Simulation summary

HSE06 predicts that trigonal Mg<sub>2</sub>SnF<sub>6</sub> [P-31m, #162] has a calculated E<sub>g</sub>^dir of 5.64 eV.
r2SCANh gives orthorhombic lanthanum indate [Pnma, #62] a calculated E<sub>g</sub>^dir of 4.33 eV, a calculated band gap in the presence of spin-orbit coupling of 4.33 eV, a density ρ of 7.17 g/cc and an energy relative to competing phases of -36 meV per atom.
HSE06 predicts that K2InSn2Cl7 [Imm2] has a calculated E<sub>g</sub>^dir of 2.84 eV, a calculated band gap in the presence of spin-orbit coupling of 2.73 eV and a calculated min. direct gap (incl. SOC) of 2.73 eV.
HSE06 gives trigonal CaMg<sub>2</sub>N<sub>2</sub> (calcium magnesium nitride) [P-3m1, #164] a calculated E<sub>g</sub>^dir of 3.25 eV. In the lab, it shows a band gap of 3.25 eV (powder, optical reflectance).
HSE06 predicts that triclinic Cu<sub>3</sub>In<sub>9</sub>Se<sub>14</sub> [P1, #1] has a calculated E<sub>g</sub>^dir of 1.57 eV and a calculated band gap in the presence of spin-orbit coupling of 1.51 eV.
HSE06 predicts that hexagonal SiC (silicon carbide) [P6<sub>3</sub>mc, #186] has a calculated E<sub>g</sub>^dir of 3.41 eV. In experiments on SiC (cubic, F-43m), the smallest direct gap is 6.0 eV (300 K).
r2SCAN predicts that orthorhombic Na<sub>2</sub>Ca<sub>3</sub>Al<sub>8</sub>Te<sub>16</sub> [P222, #16] has a calculated E<sub>g</sub>^dir of 1.91 eV.
HSE06 gives rhombohedral ScInTe<sub>3</sub> [R3m, #160] a calculated E<sub>g</sub>^dir of 1.41 eV.
HSE06 gives beta-CsBiS<sub>2</sub> a calculated E<sub>g</sub>^dir of 2.53 eV, a calculated band gap in the presence of spin-orbit coupling of 2.10 eV and a calculated min. direct gap (incl. SOC) of 2.28 eV. Experimentally, it has a band gap of 1.43 eV (β, CsSbS2 type).
r2SCAN+rVV10 gives Na2Tl3GaBr6 [C2/m] a calculated E<sub>g</sub>^dir of 2.27 eV and a calculated band gap in the presence of spin-orbit coupling of 2.08 eV.
r2SCAN+rVV10 predicts that cubic Tl<sub>2</sub>TeCl<sub>6</sub> [Fm-3m, #225] has a calculated E<sub>g</sub>^dir of 2.83 eV and a calculated band gap in the presence of spin-orbit coupling of 2.49 eV.
HSE06 predicts that La3BeSbS7 [P63] has a calculated E<sub>g</sub>^dir of 2.15 eV, a calculated band gap in the presence of spin-orbit coupling of 2.14 eV and a calculated min. direct gap (incl. SOC) of 2.14 eV.